DFT results

Task: estimate the r²SCAN result for Cd3MgSe4 (No. 8).
Answer: volume 28 Å³/atom

Q: What does r²SCAN give for Sr2Pd4AgIn3 (P-4m2)?
A: The volume is 23 Å³/atom.

Task: estimate the r²SCAN result for Bi2Zr7 (No. 189).
Answer: volume 24 Å³/atom

Q: What does SCAN+rVV10 give for InAcLi2Se3S (No. 8)?
A: The volume is 24 Å³/atom.

Task: estimate the r²SCAN+rVV10 result for ScAlZrSe5 (P3m1).
Answer: volume 25 Å³/atom

Task: estimate the r²SCAN result for CaSr5O6 (No. 12).
Answer: volume 17 Å³/atom

Q: What does r²SCAN+rVV10 give for As4S5 (P21/m)?
A: The volume is 25 Å³/atom.
Measurements on it find a volume of 25.17 Å³/atom (diffraction).

Task: estimate the r²SCAN result for Cu3Ba2Si (No. 191).
Answer: volume 25 Å³/atom

Q: What does DFT-LDA give for FeAsTe (P21/c) (-1% uniaxial strain along [010])?
A: The volume is 17 Å³/atom.

Task: estimate the r²SCAN result for HfTl2Cl4Br2 (No. 12).
Answer: volume 30 Å³/atom

Q: What does r²SCAN give for Sn3FeMn2 (No. 65)?
A: The volume is 19 Å³/atom.

Q: What does rVV10 give for Ge2TeSe4S2 (No. 5)?
A: The volume is 25 Å³/atom.

Task: estimate the r²SCAN+U result for MoWO6 (No. 31).
Answer: volume 13 Å³/atom

Q: What does HSE give for AlMo (No. 194)?
A: The volume is 15 Å³/atom.

Q: What does HSE give for SnO5S (No. 2)?
A: The volume is 13 Å³/atom.

Q: What does r²SCAN+rVV10 give for NaCmTe2 (No. 166)?
A: The volume is 32 Å³/atom.

Q: What does MACE-MPA-0 (machine-learned potential) give for VAu2 (Cmcm) (+1.2% biaxial strain in the (010) plane)?
A: The volume is 17 Å³/atom.
In experiments on unstrained VAu2 (Cmcm), the volume is 15.93 Å³/atom (diffraction).

Q: What does r²SCAN+rVV10 give for Sr5Ge2P6 (No. 55)?
A: The volume is 25 Å³/atom.

Q: What does r²SCAN give for IrRb2H7 (No. 15)?
A: The volume is 15 Å³/atom.

Task: estimate the r²SCAN+rVV10 result for NpCsTe2 (No. 166).
Answer: volume 41 Å³/atom

Task: estimate the HSE12s result for Ru3PtAl4 (Pmmm).
Answer: volume 13 Å³/atom

Task: estimate the DFT-LDA result for ZnPd2Y (No. 225).
Answer: volume 17 Å³/atom

Task: estimate the PET-OMat-S (machine-learned potential) result for bismuth oxysulfide (No. 58).
Answer: volume 18 Å³/atom

Q: What does r²SCAN+rVV10 give for Mo3TiSe2Te6 (No. 156) (uniaxially strained by +2% along [1-100])?
A: The volume is 25 Å³/atom.

Q: What does r²SCAN give for ε-dititanium nitride?
A: The volume is 12 Å³/atom.
Experimentally, it has a volume of 12.37 Å³/atom (diffraction).

Task: estimate the GGA-PBEsol result for Ni5Fe4Y2La (No. 5).
Answer: volume 15 Å³/atom

Task: estimate the HSE06+D3 result for ZnSiSb2 (I-42d).
Answer: volume 26 Å³/atom

Task: estimate the rVV10 result for C8H7SbO2 (No. 4).
Answer: volume 12 Å³/atom

Q: What does GGA-PBEsol give for Zn2Sn4Se5Te (No. 156)?
A: The volume is 31 Å³/atom.

Task: estimate the r²SCAN+U+rVV10 result for CrInBr7 (No. 194).
Answer: volume 32 Å³/atom

Task: estimate the DFT-LDA result for AgCuMgCa3 (No. 139).
Answer: volume 24 Å³/atom

Q: What does GGA-PBEsol give for Co8MoNb2Ta (No. 156) (under 5 GPa pressure)?
A: The volume is 12 Å³/atom.